{"compound": "RuLa4N", "space_group": "No. 12", "method": "r2SCAN+rVV10", "magnetic moment per atom [μB per atom]": 0.14}
{"compound": "GaCe3", "space_group": "No. 221", "method": "r2SCAN", "magnetic moment per atom [μB per atom]": 0.99}
{"compound": "Co7Ru", "space_group": "Fm-3m", "method": "r2SCAN", "magnetic moment per atom [μB per atom]": 1.81}
{"compound": "KSn(SO4)F", "space_group": "P-1", "method": "r2SCAN+rVV10", "magnetic moment per atom [μB per atom]": 0.00}
{"compound": "Zn2SrAsP", "space_group": "No. 107", "method": "r2SCAN", "magnetic moment per atom [μB per atom]": 0.00}
{"compound": "In2TeSe", "space_group": "R3m", "method": "r2SCAN+rVV10", "magnetic moment per atom [μB per atom]": 0.00}
{"compound": "CaVMnP2", "space_group": "I-4m2", "method": "r2SCAN+SOC", "remark": "doubtful", "magnetic moment per atom [μB per atom]": 0.36}
{"compound": "VCrO3", "space_group": "No. 161", "method": "r2SCAN+U", "magnetic moment per atom [μB per atom]": 0.00}
{"compound": "Mo13C10", "space_group": "Imm2", "method": "PBEsol", "magnetic moment per atom [μB per atom]": 0.00}
{"compound": "melilite CoSr2Si2O7", "method": "r2SCAN+U", "magnetic moment per atom [μB per atom]": 0.00, "expt.": "saturation moment per atom 0.2917 μB (single crystal, in a saturating field, 2 K, high-field magnetization up to 32 T)"}
{"compound": "Pd6Fe2Nb", "space_group": "No. 12", "method": "r2SCAN", "magnetic moment per atom [μB per atom]": 0.77}
{"compound": "TiSc4P5", "space_group": "No. 194", "method": "r2SCAN", "remark": "the magnetic order is undecided", "magnetic moment per atom [μB per atom]": 0.04}